Computed values

We ran r²SCAN+rVV10 on K2NiTiSe4 [C2/c] and found that its volume is 28 Å³/atom. We ran rVV10 on Hf2PtS6 [P-3m1] (-1% uniaxial strain along [11-20]) and found that its volume is 22 Å³/atom. When Pb3Ge5Br16 [Cm, #8] is calculated with r²SCAN+rVV10, the volume is 33 Å³/atom. When MnSmSbO [P4/nmm, #129] is calculated with r2SCAN, the volume is 20 Å³/atom. When BiNbO4 (P-1) is measured, the volume is 13.55 Å³/atom (diffraction). When bismuth niobate [P2/c, #13] is calculated with r2SCAN, the volume is 13 Å³/atom. We ran N12-SX on NaRa2O6Br [Fm-3m] (-1.5% biaxial strain in the (001) plane) and found that its volume is 14 Å³/atom. When Co9ErSi2 [I41/amd, #141] is calculated with r2SCAN, the volume is 12 Å³/atom. We ran r2SCAN on Rh2NiMg [P4/mmm, #123] and found that its volume is 13 Å³/atom. When TbBr2Cl [C2/m, #12] is calculated with r²SCAN+rVV10, the volume is 34 Å³/atom. When GaYNa2I6 [R3, #146] is calculated with r²SCAN+rVV10, the volume is 38 Å³/atom. We ran LDA on Rb2SiH6 [Fm-3m] and found that its volume is 13 Å³/atom. When GaBi2SbTe6 [Pm, #6] is calculated with rVV10, the volume is 34 Å³/atom. When CeBaK2Br8 [Pmmm, #47] is calculated with r²SCAN+rVV10, the volume is 35 Å³/atom. When ordered CaMgSn0.25Ge0.75 [I4mm, #107] is calculated with LDA, the volume is 24 Å³/atom. Experiment gives C7H2NBr3 (P21/m) a volume of 16.62 Å³/atom (173 K, diffraction). We ran r²SCAN+rVV10 on C7H2NBr3 [P21/m, #11] and found that its volume is 16 Å³/atom. We ran r2SCAN on PbCo2La2Ge3Si2 [Iba2, #45] and found that its volume is 19 Å³/atom. We ran r2SCAN on SnCs2I4Cl2 [I4/mmm, #139] and found that its volume is 42 Å³/atom. When Sm2GeB2O8 (Pbcn) is measured, the volume is 10.91 Å³/atom (293 K, diffraction). We ran r2SCAN on Sm2GeB2O8 [Pbcn] and found that its volume is 11 Å³/atom. When PuU2Na3N6 [C2/m, #12] is calculated with r2SCAN, the volume is 15 Å³/atom. We ran r²SCAN+SOC on In2B3As2Sb3 [R3m] and found that its volume is 22 Å³/atom. We ran r²SCAN+rVV10 on HfFeSr2O6 [C2/m, #12] and found that its volume is 12 Å³/atom. When Cu3NpBr8 [R-3m] is calculated with r²SCAN+rVV10, the volume is 26 Å³/atom. When WSn3O6 [R3, #146] is calculated with r2SCAN, the volume is 16 Å³/atom. When Ga2CoI8 [C2/m, #12] is calculated with r²SCAN+U+rVV10, the volume is 38 Å³/atom.